Computed values

Calculations on CaRuIrB2 (I-4m2) with DFT (r2SCAN) yield a width of the hyperbolic region of 0.00 eV and an average imaginary part of the interband relative permittivity (800–2500 nm) of 4.2.
With DFT (r2SCAN), we obtain for Sr5Pd3 (I4/mcm) an average volume of strontium atoms by Bader partitioning of 24.0 Å3 and an average volume of palladium atoms by Bader partitioning of 42.8 Å3.
With hybrid DFT (HSE06), we obtain for MnFe2Al3 (P4/mmm) (external pressure of 12 GPa) (remark: doubtful: the run may have ended in a false, metastable or unconverged electronic or spin state) a lowest q = 0 optical phonon frequency ν_opt (minus sign if imaginary) of -157.0 cm⁻¹.
Measurements on BaGa(BO3)F2 (P63/m) find a volume of 12.54 Å³/atom (diffraction). With DFT (r2SCAN), we obtain for BaGa(BO3)F2 (P6_3/m) a V/N of 12.4 Å³ per atom.
Calculations on Ni5CuP (P4/mmm) with SevenNet-l3i5 (machine-learned potential) yield a lowest q = 0 optical phonon frequency ν_opt (minus sign if imaginary) of 126.0 cm⁻¹.
Calculations on Cs2TlMoF6 (Fm-3m) with r²SCAN+U (remark: has imaginary modes; without LO-TO splitting) yield a maximum zone-center phonon frequency (no LO-TO splitting) of 523 cm⁻¹.
With DFT (r2SCAN), we obtain for PtAuZn2 (Pmmm) an ε2 at 3 eV excluding the intraband (Drude) term of 9.6 and an ε2 at 5 eV excluding the intraband (Drude) term of 7.2.
Calculations on L12 Fe3Ge with DFT (r2SCAN) (remark: metallic, and in good metals electrons carry most of the heat) yield a PBEsol Wiedemann-Franz electronic thermal conductivity κel at room temperature of 31 W m⁻¹ K⁻¹, a K/μ of 2.30, a vl of 5.76 km/s, a speed of sound (transverse waves) of 3.02 km/s, a mean sound velocity vm of 3.38 km/s, a Debye temperature TD of 436 K and a minimal lattice thermal conductivity (k_min) of 1.2 W m⁻¹ K⁻¹.
With DFT (r2SCAN), we obtain for SrGaH5 (Pnma) a minimum Ga–H interatomic distance of 1.58 Å and a minimum Sr–H interatomic distance of 2.39 Å.
Calculations on Ti2Te (I4/mmm) with DFT (r2SCAN) yield a Ti 3d partial density of states at the Fermi level per eV per Ti atom of 0.88, a Te 5s partial density of states at the Fermi level per eV per Te atom of 0.011 and a Te 5p partial density of states at the Fermi level per eV per Te atom of 0.057.
Calculations on NiGeO3 (Cmcm) with vdW-DF-cx (remark: doubtful: it includes the strain energy of another functional's geometry) yield a formation energy from the elements of -1.22 eV/atom.
With r²SCAN+U, we obtain for a random alloy of Ni0.125Mg0.875WO4 (P2/c) a site-averaged size of the atomic-sphere spin moment on nickel of 1.71 Bohr magnetons.
Calculations on SrAg4Ge3 (P4/mmm) with SCAN+rVV10 (remark: doubtful: it includes the strain energy of another functional's geometry) yield a formation energy from the elements of -0.19 eV/atom.
Calculations on CoNi2B (Pnma) (double counting: fixed, bands: r2scan, kelvin: 600) with r²SCAN+DMFT at 600 K with a fixed double counting, paramagnetic yield a DMFT bandgap Eg in the PM phase of 0.0 eV, a maximum single-axis long-lived local moment of the paramagnetic phase from DMFT of 0.54 Bohr magnetons and a largest equal-time local moment along one axis in DMFT of 1.48 Bohr magnetons.
With DFT (r2SCAN), we obtain for Cr4CH2 (Pbam) (no spin) a calculated bandgap energy of 0.00 eV.
In the lab, NdAlO3 (R-3c) shows a thermal conductivity of 7.5 W/(m K) (295 K). Calculations on NdAlO3 (R-3c) (at 300 K) with DFT (r2SCAN) yield a lattice thermal conductivity (κl) along [100] of 6.7 W m⁻¹ K⁻¹, a b-direction phonon thermal conductivity kph of 6.7 W m⁻¹ K⁻¹ and a κ_lat (c axis) of 9.9 W m⁻¹ K⁻¹.